Formula, Symmetry, Case, experiment, Method, Remark, Calculated band gap Eg [eV]
Si, R-3m, -, "Si (diamond, Fd-3m): band gap = 1.14 eV (298 K)", SOGGA, -, 0.0
Cd₄SSeTe₂, Cmmm, -, -, r2SCAN-L, -, 0.0
K2NiSe2, Immm, -, -, HSE06 hybrid DFT, -, 2.0
Sn₂SrSe₄, Fdd2, -, -, B3LYP, it relaxed far from the starting structure, 2.6
Ba₂HFI₂, P-4m2, "ε_[110] = +0.8%, uniaxial", -, HSE06 hybrid DFT, -, 4.5
NpCu₂Sr₂Se₅, C2/m, -, -, r2SCAN+rVV10, -, 0.6
MgBaAsBr, P4/nmm, -, -, vdW-DF3-opt1, -, 1.2
HgCd₄S₂Te₃, Cm, -, -, SCAN0, -, 1.8
SnZnAu₂Sr, C2, -, -, SG4, -, 0.0
Cu₂MgSrAs₂, P-3m1, -, -, rMS-RPBEl, -, 0.0
catangasite (Ca₃Ga₃Si₂TaO₁₄), -, -, -, DFT-LDA, -, 4.0
UH₂P₂O₆, P-3m1, -, -, r2SCAN+rVV10, -, 1.2
Tl₃SbSe₃, P2₁3, -, -, HSE06 hybrid DFT, -, 1.5
ZrBi₂SnO₆, R3, under +1.5% shear between [0001] and [1-100], -, DFT (PBEsol), -, 1.5
γ-InSe, R3m, -, "band gap = 1.32 eV (rhombohedral, indirect)", DD-RSH-CAM with spin-orbit coupling, -, 1.4
Cr4Ni, Fmmm, -, -, DFT (PBEsol), -, 0.0
Cu3Au-type InNi₃, -, under +4.5% shear between [001] and [110], "unstrained InNi3 (P63/mmc): band gap = 0 eV (a metal, no gap)", r2SCAN+SOC, -, 0.0
RuMnYSi₂, I-4m2, -, -, r2SCAN meta-GGA, -, 0.0
Ga₂AuAgLa, P4/nmm, -, -, r2SCAN meta-GGA, -, 0.0
Te₂Se, P6₃mc, +3% axial strain along [0001] at fixed cross-section, -, HSE06+D3, -, 0.9
YbO₂F₂, C2/m, -, -, HSE06 hybrid DFT, -, 2.4
CsAlS2, R-3m, -, -, HSE06 hybrid DFT, -, 2.9
Bi₂CaSrLi₂, P-3m1, lattice fixed to that of Li₂SrCaSb₂, -, HSE06 hybrid DFT, -, 0.8
(10-10) HfGa₂CdO₆ surface, P-3m1, t_film = 8.9 Å, -, DFT (PBEsol), -, 1.3
Hf3RuPd2, P4/mmm, "(110) surface, 6.8 Å film", -, HSE06 hybrid DFT, -, 0.0
C₈H₁₈N₂S₄, C2/m, -, -, rVV10, -, 1.6
CuGeS₃, P2₁/m, -, -, r2SCAN+rVV10, -, 0.0
Al₃MgBa, I-4m2, "ε_[100] = +2%, uniaxial", -, LAK, -, 0.0
C₁₂H₁₄O₇, P2₁, -, -, HSE06 hybrid DFT, -, 5.4
SnIn₇Pt₄Rh₂, Pm, -, -, HSE12, -, 0.0
Ce₂TlLiBr₈, P2/m, -, -, r2SCAN+U, -, 2.1
Os₂Ti₃O₁₀, P4₂/mnm, -, -, r2SCAN+U, -, 0.3